First-principles data

When LiOH·H2O (C2/m, #12) is calculated with HSE, the computed bandgap is 6.80 eV.

When Au4Cu (I4/mmm, #139) is calculated with WC, the computed bandgap is 0.00 eV.

When SrCa2Au3 (P4/mmm, #123) is calculated with HSE, the computed bandgap is 0.00 eV.

When RuAg3 (P-6m2, #187) is calculated with HSE, the computed bandgap is 0.00 eV.

When fluorite CaF2 (-0.75% uniaxial strain along [110]) is calculated with WC, the computed bandgap is 7.32 eV. When unstrained CaF2 (Fm-3m) is measured, the band gap is 12.0 eV (approximate value).

When spinel MnGa2O4 is calculated with HSE, the computed bandgap is 3.20 eV.

When LiBi2RuO6 (P21/c, #14) is calculated with r²SCAN, the computed bandgap is 0.68 eV.

When VO2F (Cc, #9) is calculated with HSE, the computed bandgap is 3.35 eV.

When the (001) facet of Ti3CuAl2 (P2/m, #10) (13.7 Å film) is calculated with HSE, the computed bandgap is 0.00 eV.

We ran HSE on BaNbO2N (P4mm) and found that its computed bandgap is 2.92 eV. As measured, BaNbO2N (alloy, Pm-3m) has a band gap of 1.79 eV (diffuse reflectance).

We ran SG4 on Pb3CdSe4 (I4/mmm, #139) (at 4 GPa) and found that its computed bandgap is 0.00 eV.

We ran HSE on Bi2Ge2S5 (P-3m1) and found that its computed bandgap is 0.98 eV.

We ran HSE on RbNa3SnO4 (I41/a) and found that its computed bandgap is 3.99 eV.

We ran HSE on In3CrF6 (P4/mnc, #128) and found that its computed bandgap is 2.51 eV.

When SrMg5N2Sb2 (I4/mmm, #139) is calculated with HSE, the computed bandgap is 0.78 eV.

We ran r²SCAN on TiRh2Cu (P4/mmm, #123) and found that its computed bandgap is 0.00 eV.

We ran HSE on RbLiMgO2 (C2/m, #12) and found that its computed bandgap is 4.96 eV.

We ran G0W0 with spin-orbit coupling on Mg3ZnTe4 (I-42m, #121) and found that its computed bandgap is 3.39 eV.

When K2Li3IrO6 (C2/m) is calculated with HSE, the computed bandgap is 1.25 eV.

We ran HSE on Sr7CaCo3Fe5O24 (Cm, #8) and found that its computed bandgap is 0.00 eV.

We ran HSE on Cu2Cr3TaS8 (Pm, #6) and found that its computed bandgap is 0.00 eV.

When ZrTiNbAu (P4mm, #99) is calculated with HSE, the computed bandgap is 0.00 eV.

We ran HSE on CaZrN2 (R-3m, #166) (at 8 GPa) and found that its computed bandgap is 1.32 eV.

We ran HSE on Ba3BN3 (P4/mmm, #123) and found that its computed bandgap is 1.38 eV.

When a thin (100)-oriented layer of CaCo4As2 (about 14 Å thick (on the ordered crystal's own axes), with Sb for the outermost As) is calculated with HSE, the computed bandgap is 0.00 eV.

When a statistically disordered mixed crystal of SrCu0.767Ag0.233SF (P4/nmm, #129) is calculated with HSE, the computed bandgap is 2.67 eV.

We ran HSE on GaRuO4 (Cmmm, #65) and found that its computed bandgap is 1.22 eV.

When CdHg4S2Se3 (Imm2, #44) is calculated with DFT-LDA, the computed bandgap is 0.00 eV.

We ran HSE on SrPdGe (P213, #198) and found that its computed bandgap is 0.00 eV.

When CuMgCr4Se8 (F-43m) is calculated with r²SCAN, the computed bandgap is 0.00 eV.

We ran HSE on ZnNiVO4 (Imma, #74) and found that its computed bandgap is 2.63 eV.

When Nb2Mn3Zn (P63/mmc, #194) is calculated with r²SCAN, the computed bandgap is 0.00 eV.